{"compound": "NaZnP", "space_group": "P4/nmm, #129", "system": "V_P center", "method": "r2SCAN with HSE06 band edges", "remark": "further charges may be stable", "emission linewidth at 300 K for hole capture by the 0 charge state [eV]": 0.31}
{"compound": "NbPt2", "space_group": "Immm, #71", "method": "optB88-vdW", "cell volume per atom [A^3/atom]": 16.2, "experiment": "volume 15.60 Å³/atom (diffraction)"}
{"compound": "Ti2Mn2CoRhGe2", "space_group": "P-4m2, #115", "method": "r2SCAN meta-GGA", "absolute value of the nuclear quadrupole coupling constant of cobalt [MHz]": 5.08, "position of the highest-frequency peak in the cobalt NQR spectrum [MHz]": 1.09, "rhodium electric field gradient (V_zz) [×10²¹ V/m²]": 1.00, "asymmetry parameter of the electric field gradient at Rh": 0.00, "germanium electric field gradient (V_zz) [×10²¹ V/m²]": 0.77, "asymmetry parameter of the electric field gradient at Ge": 0.97}
{"compound": "La2CuGaSe5", "space_group": "Cmc21", "system": "N on Se's site, site 4a at 0 0.29 0.03, in the growth that favours it most", "method": "r2SCAN+rVV10 with HSE06 band edges", "ΔE_f(q = +2) with the Fermi energy at the VBM [eV]": 3.04, "ΔE_f(q = +1) with the Fermi energy at the VBM [eV]": 2.72, "ΔE_f(q = 0) with the Fermi energy at the VBM [eV]": 2.40, "ΔE_f(q = -1) with the Fermi energy at the VBM [eV]": 3.02}
{"compound": "Zn3Ta2O8", "space_group": "Cmce", "method": "LDA+U", "remark": "doubtful", "directional harmonic mean hole mass ⟨1/m_h*⟩⁻¹ [m_e]": 2.250}
{"compound": "Na2NiH5", "space_group": "P4/mmm, #123", "method": "r2SCAN meta-GGA", "(ρλ)_max (worst transport axis) [×10⁻¹⁶ Ω m²]": 72.0}
{"compound": "Ba2AcNpN4", "space_group": "P2/m, #10", "method": "r2SCAN meta-GGA", "Np-site μ_spin magnitude (incl. SOC) [Bohr magnetons]": 1.55, "total spin moment M_spin with spin–orbit coupling (SOC) [μB per formula unit]": 1.61}
{"compound": "ZnNb2Se4", "space_group": "C2/m, #12", "method": "r2SCAN meta-GGA", "ε_2^inter(3 eV)": 15, "ε_2^inter(5 eV)": 13}
{"compound": "V6Mo5Pt", "space_group": "Immm, #71", "method": "r2SCAN meta-GGA", "D(E_F) [per eV per atom]": 0.49}
{"compound": "4H-silicon carbide", "space_group": "P6_3mc, #186", "system": "F_C-V_Si pair", "method": "HSE06 hybrid DFT", "remark": "v_Si(-4) may not be converged; v_Si can rearrange into a lower defect", "binding energy of the complex (energy cost of separating the pair) for E_F at the CBM [eV]": 4.23}
{"compound": "antimonene on Mo0.75W0.25Te2", "method": "r2SCAN+rVV10 with HSE06 band edges", "remark": "this method failed a lab check: barrier for holes", "VBM of Mo0.75W0.25Te2 relative to antimonene [eV]": -0.123}
{"compound": "amorphous Ge20P12In8Se60", "method": "r2SCAN+rVV10", "remark": "a learned potential made the glass", "volumetric mass density [g cm⁻³]": 4.318, "Young's modulus E [GPa]": 21.844, "average CN": 2.807, "bond length (mean) [Å]": 2.433, "energy of formation from the elements [eV atom⁻¹]": -0.217}
{"compound": "Ta3Al2C(100) (P4_132) covered by TaB2(10-12) (P6/mmm)", "method": "r2SCAN+rVV10", "interface separation energy [J/m^2]": 4.19, "closest atomic contact across the interface [Å]": 1.51, "V_CPD [eV]": 0.01}
{"compound": "LiAgMoO4", "space_group": "I-4, #82", "method": "SevenNet-0 (machine-learned potential)", "G_Hill [GPa]": 8.56, "Young's modulus E in the Hill approximation [GPa]": 23.66, "elastic modulus C11 [GPa]": 42.55, "elastic modulus C12 [GPa]": 23.99, "elastic modulus C13 [GPa]": 31.53, "elastic modulus C33 [GPa]": 43.01}
{"compound": "USbS4", "space_group": "C2/m", "method": "r2SCAN+rVV10", "magnetization M [μ_B/atom]": 0.00}
{"compound": "InTe", "space_group": "R3m", "method": "PET-MAD-S 1.6+D3(BJ) (machine-learned potential)", "frequency of the lowest Γ-point optical mode (negative values denote imaginary frequencies) [1/cm]": 33.16}
{"compound": "CdZn4Te4S", "space_group": "Imm2, #44", "system": "V_Te center, site 4d at 0 0.1 0.3", "method": "HSE06 hybrid DFT", "transition level ε(+2/0) measured from the VBM [eV]": 0.84, "transition level ε(+2/0) measured down from the CBM [eV]": 1.17, "transition level ε(0/−2) measured from the VBM [eV]": 1.66, "transition level ε(0/−2) measured down from the CBM [eV]": 0.35}
{"compound": "bismuth triborate (BiB3O6)", "space_group": "Pca2_1, #29", "system": "V_Bi center", "method": "r2SCAN with HSE06 band edges", "remark": "further charges may be stable", "transition level ε(+2/+1) measured from the VBM [eV]": 0.63, "transition level ε(+2/+1) measured down from the CBM [eV]": 4.75, "transition level ε(−2/−3) measured from the VBM [eV]": 2.04, "transition level ε(−2/−3) measured down from the CBM [eV]": 3.34}
{"compound": "BaSrF4", "space_group": "I4_1/amd, #141", "method": "r2SCAN meta-GGA", "Fröhlich polaron constant α of conduction electrons": 3.92, "binding energy of the electron polaron [meV]": 186, "effective mass of the electron polaron [m_e]": 1.3, "average ħω_LO [meV]": 45}
{"compound": "YMgAlS4", "space_group": "Imma, #74", "method": "r2SCAN meta-GGA", "square root of the a-axis mean-square displacement of Y at 298 K [Å]": 0.097, "rms displacement u_rms of Y along [010] at T = 298 K [Å]": 0.082, "square root of the c-axis mean-square displacement (MSD) of Y at 298 K [Å]": 0.096, "square root of the a-axis mean-square displacement of Mg at 298 K [Å]": 0.104, "rms displacement u_rms of Mg along [010] at T = 298 K [Å]": 0.117, "square root of the c-axis mean-square displacement (MSD) of Mg at 298 K [Å]": 0.107}
{"compound": "terbium oxytelluride (Tb2O2Te)", "space_group": "I4/mmm, #139", "method": "r2SCAN with spin–orbit coupling", "undoped Seebeck coefficient at 900 K [μV K⁻¹]": 534}
{"compound": "CuGa4As3Te2", "space_group": "I-4m2, #119", "system": "(001) slab", "method": "r2SCAN+rVV10", "surface energy σ [J/m^2]": 0.57}
{"compound": "Li2SrSe2", "space_group": "P-3m1", "system": "(11-20) surface, 6.4 Å film", "method": "HSE06 hybrid DFT", "surface energy σ [J/m^2]": 0.58}
{"compound": "Pm-3m BaZrO3(110) on Ia-3d Y3Al5O12(110)", "method": "r2SCAN+rVV10 with HSE06 band edges", "VBM of BaZrO3 relative to Y3Al5O12 [eV]": 0.450, "CBM of BaZrO3 relative to Y3Al5O12 [eV]": -1.12}